First-principles data

* InAlF4 (space group P4/mbm, no. 127): DFT (r2SCAN) theoretical lowest direct bandgap 3.45 eV
* ilmenite-type ZnGeO3 (space group R-3): r2SCAN, with polar phonons by Feynman's polaron electron large-polaron effective mass 0.329 m_0
* CsCl (space group P63/mmc): DFT (PBEsol) B_0 11 GPa; vs experiment: CsCl (CsCl structure, Pm-3m): bulk modulus 18.27 GPa (298 K, from single-crystal elastic constants)
* ScAsO4 (space group I41/a): DFT (PBEsol) ΔE_f -2.34 eV/atom
* InB3P4 (space group P-4m2, no. 115): DFT (PBEsol) DOS within ~0.2 eV of E_F 0.096 states/eV per atom, G_H 82.23 GPa, Young's modulus (Voigt–Reuss–Hill average) 203.7 GPa, C11 233.9 GPa, C12 66.93 GPa, C13 78.40 GPa
* BaLu2MgO5 (space group Immm, no. 71): GW (G0W0@r2SCAN) theoretical bandgap 4.94 eV
* Rb2NaRuBr6 (space group P-3m1, no. 164): DFT (r2SCAN) crystallographic density D_x 3.85 g/cm^3, signed distance to the hull of all other phases (positive above) 15 meV per atom, cohesion energy 3.02 eV/atom
* Y5PdTe4 (space group Cmcm, no. 63), no spin: DFT (r2SCAN) crystallographic density D_x 6.30 g/cm^3, cohesion energy 4.78 eV/atom, N(E_F) 0.58 per eV per atom
* potassium acid carbonate (KHCO3) (space group P1, no. 1): DFT (r2SCAN) crystallographic density D_x 2.14 g/cm^3, cohesion energy 4.83 eV/atom
* Al26Ga10N36 with the C–Si pair defect: HSE06 with charge correction, and PBE+U band edges corrected to HSE06 level position in the gap, E_t − E_VBM 0.7737 eV
* TiMnCoGe (space group P42/mmc): DFT (r2SCAN) volume per atom 12.9 Å^3/atom
* germanium(IV) selenide (GeSe2) (space group I-42d, no. 122), (110) surface, 6.4 Å film: DFT-LDA (remark: doubtful: it includes the strain energy of another functional's geometry) surface energy per unit area 0.56 J/m²
* ilmenite NaBiO3 (space group R-3): DFT (r2SCAN) ε_s 9.6
* bismuth tellurium iodide (BiTeI) (space group P3m1, no. 156), 2D sheet, 1 layer: DFT-LDA energy of cleavage 0.20 J/m²
* L10 MnPd (space group P4/mmm): DFT (r2SCAN) ΔE_f -0.55 eV/atom
* KLaSn2O6 (space group Amm2, no. 38), +2% biaxial strain in the (010) plane: DFT (PBE) maximum distance from K to its first-shell neighbors 3.176 Å, ε_⊥ (normal to the (010) plane) -1.221 %
* CdGa2Ge2Te2Br2 (space group P-3m1): HSE06 with spin-orbit coupling HSE06+SOC band gap 1.31 eV, VBM spin splitting (HSE06) 0.000 meV, α_R (VBM, HSE06) 0.00 eV Å, spin splitting at the bottom of the conduction band with the HSE06 hybrid functional 0.000 meV, CBM Rashba splitting coefficient calculated with HSE06 0.00 eV Å, HSE06 VBM valley splitting 0.000 meV
* YCBr (space group C2/m, no. 12): r2SCAN+rVV10 ΔE_f -1.30 eV/atom
* Ge3SiS2F6 (space group P31m, no. 157): DFT (r2SCAN) ΔE_f -1.92 eV/atom
* strontiofluorite (strontium difluoride), -2.4% biaxial strain in the (001) plane: DFT (PBEsol) volume per atom 15.5 Å^3/atom; vs experiment: unstrained SrF2 (Fm-3m): volume 15.54 Å³/atom (diffraction)
* Sb4Br3 (space group P-3): r2SCAN+D4 net magnetic moment μ 0.00 μB per atom
* SrAgO2 (space group P3112, no. 151): DFT (r2SCAN) theoretical bandgap 0.00 eV
* L10 PtZn (space group P4/mmm, no. 123), at 5 GPa: DFT-LDA frequency of the lowest Γ-point optical mode (negative values denote imaginary frequencies) 174.0 cm-1
* InAlS2 (space group C2/c, no. 15): hybrid DFT (HSE06) theoretical bandgap 0.94 eV
* Ta2WB2P2 (space group P63/mmc, no. 194): DFT (r2SCAN) ΔE_f -0.71 eV/atom
* tetragonal perovskite rubidium calcium trifluoride: r2SCAN+rVV10 crystallographic density D_x 3.53 g/cm^3, signed distance to the hull of all other phases (positive above) -10 meV per atom, cohesion energy 4.89 eV/atom; vs experiment: RbCaF3 (cubic perovskite, Pm-3m): density 3.429 g/cm³ (298 K, X-ray density)
* LuAsO3 (space group R-3c, no. 167): DFT-LDA theoretical E_g (direct) 0.290 eV
* LiBGeSe4 (space group I-4, no. 82): WC average electron effective mass 0.65 m_0
* chalcopyrite ZnSiAs2 (space group I-42d): DFT (PBE) volume per atom 22.2 Å^3/atom
* lithium manganese dioxide (LiMnO2) (space group P21/c, no. 14): r2SCAN linear response, Monte Carlo Néel point calculated by the linear-response method 373 K; vs experiment: LiMnO2 (Pmmn): Néel temperature 261.5 K (by neutron diffraction, on a powder)
* FePdO4 (space group Cmmm, no. 65): DFT (r2SCAN) maximum magnetic moment on an individual atom 1.62 μ_B, magnetization 0.00 T, absolute spin polarisation at the Fermi level 0.0 %, magnetic energy difference ΔE = E_other − E_FM (lowest-energy other order) -64.4 meV per magnetic atom
* Cd2STe (space group P-4m2, no. 115), +0.75% biaxial strain in the (001) plane: DFT (PBEsol) ε_⊥ (normal to the (001) plane) -1.091 %